DFT results

According to r²SCAN, SnO(SO$_4$) in C2/c, monoclinic has a bulk modulus of 67 GPa.
According to HSEsol, Al$_4$N$_3$P in Pmm2, orthorhombic has a bulk modulus of 167 GPa.
At the r²SCAN level, HfTiMnCo in F-43m shows a bulk modulus of 171 GPa.
According to r²SCAN, Na2RaSiO4 in I-42m has a bulk modulus of 77 GPa.
According to r²SCAN, Cs$_3$Ir$_6$Ge$_5$Si in Imm2, orthorhombic has a bulk modulus of 45 GPa.
According to SevenNet-l3i5 (machine-learned potential), W$_2$NbMo in P$\bar{1}$, triclinic has a bulk modulus of 259 GPa.
According to MACE-MPA-0 (machine-learned potential), Ti$_2$VPt in P4/mmm, tetragonal has a bulk modulus of 147 GPa.
Experiment gives ZrSiO4 (zircon, I41/amd) a bulk modulus of 224.9 GPa (single crystal, 300 K, single-crystal X-ray diffraction in diamond-anvil cell). According to r²SCAN, reidite (ZrSiO$_4$) in I4$_1$/a, tetragonal has a bulk modulus of 246 GPa.
According to r²SCAN, BaSr$_2$SnO$_5$ in Immm, orthorhombic has a bulk modulus of 109 GPa.
At the r²SCAN level, SrCu2 in I41/amd shows a bulk modulus of 52 GPa.
At the r2SCAN+rVV10 level, MgHg$_2$S$_3$ in Imm2, orthorhombic shows a bulk modulus of 61 GPa.
At the SOGGA11 level, Mg$_2$NbIn in P4/mmm, tetragonal shows a bulk modulus of 68 GPa.
At the r²SCAN level, Mg$_8$Ni$_2$Rh in C2/m, monoclinic shows a bulk modulus of 66 GPa.
According to r²SCAN, Sc$_4$RhAgAu$_2$ in R$\bar{3}$m, rhombohedral has a bulk modulus of 115 GPa.
At the r²SCAN level, La$_2$MgZrO$_6$ in P2$_1$/c, monoclinic shows a bulk modulus of 148 GPa.
According to r²SCAN, Ti$_8$Sb in I4/mmm, tetragonal has a bulk modulus of 117 GPa.